| crystal | space group | system | experimental value | method | remark | result |
|---|---|---|---|---|---|---|
| La-Fe-Ga compound La<sub>2</sub>Fe<sub>3</sub>Ga<sub>14</sub> | I4mm | - | - | r2SCAN | - | shear modulus 43 GPa; Young's modulus 110 GPa |
| cerium nickel fluoride (CeNi<sub>2</sub>F<sub>8</sub>) | C2/m | - | - | r2SCAN+U | - | largest spin moment within a sphere 1.77 μB |
| GaBSb<sub>2</sub> | R3m | - | - | PBEsol | - | formation energy 0.29 eV per atom |
| Y<sub>4</sub>Sb<sub>3</sub>O | P4/nmm | (0 0 1) facet | - | PBEsol | - | surface energy 0.66 J/m² |
| KGe<sub>2</sub>N<sub>3</sub> | Cmc2<sub>1</sub> | - | - | HSE06 | - | formation energy -0.15 eV per atom |
| kagome CsTi<sub>3</sub>Bi<sub>5</sub> | - | - | - | AM05 | - | volume 31.1 Å³ per atom |
| gallium molybdenum oxide (Ga<sub>2</sub>MoO<sub>6</sub>) | P4<sub>2</sub>/mnm | - | - | r2SCAN with spin–orbit coupling | The undoped crystal's own electrons and holes change the coefficient by 10 μV/K or more up to 10¹⁸ per cm³ at 900 K, and the second set's often at heavier doping and lower temperature too. Those values hang on the gap, and on giving electrons and holes the same relaxation time. r2SCAN usually makes a gap too narrow. HSE06 gives these bands a gap of 2.00 eV | undoped Seebeck coefficient (c, 600 K) -704 μV/K; undoped Seebeck coefficient (c, 900 K) -516 μV/K |
| BaYbFe<sub>6</sub>Pt<sub>2</sub>Sb<sub>24</sub> | R-3 | - | - | r2SCAN | - | volume 23.0 Å³ per atom |
| Y<sub>2</sub>Si(PO<sub>4</sub>)<sub>2</sub>(P<sub>2</sub>O<sub>7</sub>) | P2<sub>1</sub>2<sub>1</sub>2 | - | - | r2SCAN | - | electrons per atom (filled shells, Y 4d) 1.1; band centre from the valence band top (filled shells, Y 4d) -3.17 eV; electrons per atom (filled shells, Si 3p) 0.9; band centre from the valence band top (filled shells, Si 3p) -6.12 eV; electrons per atom (filled shells, P 3p) 1.1; band centre from the valence band top (filled shells, P 3p) -5.13 eV |
| bridgmanite (MgSiO3) | Pnma | - | shear modulus = 172.9 GPa (polycrystal, Brillouin scattering), Poisson's ratio = 0.2 (perovskite), density = 4.1 g/cm³ (perovskite, 298 K, magnesium end-member), bulk modulus = 258 GPa (perovskite, powder, static compression XRD); MgSiO3 (phase not stated): Young's modulus = 90 GPa (ceramic) | r2SCAN | - | shear modulus 177 GPa; Young's modulus 432 GPa; Poisson ratio 0.22; density 4.10 g/cm³; hydrostatic bulk modulus 256 GPa; universal anisotropy index 0.07 |
| Ag2SrCdCl6 | R3 | - | - | r2SCAN | - | formation energy -1.49 eV per atom |
| PtAs2 | Pa-3 | Si on As's site | - | DD-RSH-CAM | - | transition level above valence band (0/-1) 0.00 eV; transition level below conduction band (0/-1) 0.37 eV |